With SevenNet-0+D3(BJ) (machine-learned potential), we obtain for an isolated sheet of ZrSnSSe₃ (space group Cm) (number of layers: 1) an energy of cleavage of 0.33 J/m².
With r2SCAN, we obtain for NaScAs2O7 (space group C2) a lowest mode Grüneisen parameter among Γ-point phonons above 50 cm⁻¹ of -1.89, a Gruneisen parameter of the highest-frequency Gamma-point phonon of 0.69, a pressure coefficient of the highest zone-center phonon frequency of 6.40 cm⁻¹ per GPa, a highest zone-centre vibrational wavenumber excluding the longitudinal-optical (LO) shift of 918 cm-1, a pressure derivative of the highest Raman-active phonon frequency of 6.40 cm⁻¹ per GPa and a B (hydrostatic compression) of 100 GPa.
Calculations on K4Nb(CN)8 (space group I-4) with r2SCAN (remark: the magnetic order is undecided) yield a maximum local moment m_max of 0.40 Bohr magnetons and a volume magnetization μ0M of 0.03 T.
With r2SCAN, we obtain for PaZrAs₂ (space group R-3m) a shear modulus of 49.5 GPa and an elastic modulus (E) of 130 GPa.
Calculations on zinc silicon nitride (space group R3m) with PET-OMAD-S (machine-learned potential) yield a lowest zone-center optical phonon frequency (negative if imaginary) of 175.6 cm-1.
Calculations on EuSnCl₄ (space group P4/mmm) with the Hubbard-I limit (on PBEsol, with multiplets scaled to measurement) yield a valence of the f ion in the Hubbard-I limit of 2.
Calculations on LaScTa₂O₈ (space group C2) with MACE-MPA-0+D3(BJ) (machine-learned potential) yield a lowest zone-center optical phonon frequency (negative if imaginary) of 75.75 cm-1.
With LDA, we obtain for NiGeAs (space group F-43m) a near-Fermi-level density of states (DOS, window half-width ≈ 0.2 eV) of 0.576 states/eV per atom and a ⟨vF⟩ of 6.248 10⁵ m/s.
Calculations on Sm3ZrSb5 (space group P63/mcm) with the free ion's multiplets yield a theoretical free-ion effective moment per f ion at room temperature of 1.6 Bohr magnetons.
Calculations on dolomite (CaMgC₂O₆) (at a pressure of 12 GPa) with r2SCAN yield a calculated bandgap of 5.87 eV.
Calculations on boron nitride (space group F-43m) ((110)-plane biaxial strain: +2%) with GFN1-xTB (tight binding) yield an average electron effective mass of 0.95 m_e.
With PBE, we obtain for ordered CdS₀.₅Se₀.₅ (space group P-4m2) ((001)-plane biaxial strain: -0.8%) an average electron effective mass of 0.08 m_e.
With PBEsol, we obtain for pyrite-type platinum diantimonide (space group Pa-3) an a-axis length of 6.459 Å, a theoretical density of 10.81 g cm⁻³ and an average nearest-neighbour interatomic distance of 2.676 Å. When PtSb2 (Pa-3) is measured, a = 6.43 Å (cubic) and the density is 10.964 g/cm³ (300 K).
With PBEsol, we obtain for Y₃Mg₂Tl (space group P-3m1) a heat of formation of -0.25 eV per atom.
With PET-MAD-S 1.6 (machine-learned potential), we obtain for cubic antiperovskite Na₃OCl ((001)-plane biaxial strain: +1%) a strain-induced change in total energy of 0.917 meV atom⁻¹ and a ⟨σ∥⟩ (tension positive) of 0.818 GPa.
With r2SCAN, we obtain for LiRhSe₂ (space group R-3m) a theoretical density of 6.04 g cm⁻³, an energy relative to competing phases of 57 meV atom⁻¹ and an energy of cohesion of 3.83 eV per atom.